| formula | symmetry | case | method | remark | result | measured |
|---|---|---|---|---|---|---|
| K2SrUSe4 | P2/m | - | r²SCAN+rVV10 shifted to the HSE06 gap | - | n$_{∞}$ 2.10; high-frequency dielectric constant ε$_{∞}$ 4.42; n at 589 nm 2.20; long-wavelength birefringence 0.138; birefringence Δn at 589 nm 0.192; optical absorption edge at 1 μm⁻¹ (direct transitions only) 2.79 eV | - |
| AlHf$_{4}$C$_{2}$ | Cmcm | - | r2SCAN meta-GGA | - | magnetic moment 0.00 Bohr magnetons per atom | - |
| CsCl-type TlI | - | - | HSE06 hybrid DFT | - | formation energy -0.70 eV/atom | TlI (Cmcm): formation enthalpy = -31.1 kcal/mol (298 K) |
| BaSr$_{2}$P$_{2}$O$_{8}$ | R-3m | - | r2SCAN meta-GGA | - | V$_{zz}$(Ba) -19.2 ×10²¹ V/m²; EFG asymmetry (Ba) 0.00; Ba quadrupolar coupling constant C$_{Q}$ (absolute value) 109 MHz; highest ν$_{NQR}$(Ba) 54.7 MHz; V$_{zz}$(Sr) -1.53 ×10²¹ V/m²; EFG asymmetry (Sr) 0.00 | - |
| Cd$_{2}$HgS$_{3}$ | Cmc2$_{1}$ | point defect H$_\text{i}$, growth conditions giving the lowest defect formation energy | r²SCAN+rVV10 with HSE06 band edges | - | formation energy at the VBM for charge state +1 0.02 eV; formation energy at the VBM for charge state 0 1.62 eV; formation energy at the VBM for charge state -1 3.91 eV | - |
| CuLa$_{2}$CsSe$_{4}$ | Cmcm | - | HSE06 hybrid DFT | - | volume per atom 30.6 Å³ per atom | volume = 29.83 Å³/atom (diffraction) |
| orthorhombic Bi$_{2}$S$_{3}$(100) on top of cubic Si(110), coincidence cell 4 | - | - | r²SCAN+rVV10 | - | work of interfacial separation 1.26 J/m^2; shortest interfacial contact distance 2.17 Å; interfacial dipole energy -0.691 eV | - |
| InAu$_{2}$Mg | P2/m | - | r2SCAN meta-GGA | - | N(E$_{F}$) including spin-orbit coupling 0.31 per eV per atom | - |
| cristobalite-like BPO$_{4}$ | - | point defect Cu$_\text{i}$ | HSE06 hybrid DFT | further charges may be stable | ε(2+/1+) − E$_{v}$ 2.00 eV; E$_{c}$ − ε(2+/1+) 7.52 eV | - |
| IrGe | Pnma | - | HSE06 hybrid DFT | - | volume per atom 15.4 Å³ per atom | volume = 15.37 Å³/atom (diffraction) |
| CdS | P63mc | N on S's site, site 2b at 1/3 2/3 0.44 | r²SCAN+rVV10 with HSE06 band edges | - | ε(3+/2+) − E$_{v}$ 0.12 eV; E$_{c}$ − ε(3+/2+) 2.07 eV; ε(0/1-) − E$_{v}$ 0.71 eV; E$_{c}$ − ε(0/1-) 1.48 eV | - |
| Al$_{2}$InRbBr$_{8}$ | R-3 | - | r²SCAN+rVV10 | - | energy above the ground-state hull 8 meV atom⁻¹; cohesive energy 3.25 eV/atom; density ρ 3.65 g/cm3 | - |
| Ti$_{2}$GaSiN$_{5}$ | P2$_{1}$/m | - | r2SCAN meta-GGA | - | magnetic moment 0.00 Bohr magnetons per atom | - |
| Mn$_{8}$BaO$_{16}$ | P2/c | - | r²SCAN+U | - | V$_{zz}$(Ba) 8.13 ×10²¹ V/m²; EFG asymmetry (Ba) 0.78; Ba quadrupolar coupling constant C$_{Q}$ (absolute value) 46.4 MHz; highest ν$_{NQR}$(Ba) 25.5 MHz | - |
| Ir$_{2}$V$_{5}$Ti | P-4m2 | 193Ir Mössbauer effect | r2SCAN meta-GGA | - | Ir Mössbauer shift δ (w.r.t. Ir metal) 2.35 mm/s | - |
| TaCoIrZn | F-43m | - | r2SCAN meta-GGA | - | number of electrons in occupied 3d states per Zn atom 9.9; centroid of the occupied Zn 3d PDOS (E$_{F}$ = 0) -7.41 eV | - |
| cubic In$_{2}$O$_{3}$ | - | - | r2SCAN meta-GGA | - | energy above the ground-state hull 0.0 meV atom⁻¹; cohesive energy 4.51 eV/atom; density ρ 7.04 g/cm3 | cohesive energy = 4.49 eV per atom, density = 7.12 g/cm³ (bixbyite, theoretical density from X-ray cell) |
| InCo | P6/mmm | - | r²SCAN + spin-orbit coupling | - | magnetization due to electron spin 0.54 T | - |
| crystalline Nb3ZrN4 on amorphous Al2O3 with 7 O/nm² between them | - | - | r²SCAN with HSE06 band edges | a learned potential made the glass; doubtful | p-type Schottky barrier 2.954 eV | - |
| C$_{13}$H$_{9}$N$_{5}$O$_{2}$ | P-1 | - | r²SCAN+rVV10 | - | volume per atom 9.5 Å³ per atom | - |
| interface between Tm and GaSb(001) | - | - | r2SCAN meta-GGA | - | interface energy per unit area -2.47 J/m^2 | - |
| Co$_{2}$PbSbO$_{6}$ | R3 | - | r²SCAN+U shifted to the HSE06 gap | - | n$_{∞}$ 2.11; high-frequency dielectric constant ε$_{∞}$ 4.44; n at 589 nm 2.19; long-wavelength birefringence 0.024; birefringence Δn at 589 nm 0.029; Abbe's number 18 | - |
| Be$_{2}$MgTe$_{3}$ | Imm2 | - | DFT (PBEsol) | - | density ρ 4.64 g/cm3; energy relative to the most stable decomposition products 45 meV atom⁻¹ | - |
| Al$_{6}$Fe$_{5}$ | Immm | - | r2SCAN meta-GGA | - | formation energy -0.20 eV/atom | - |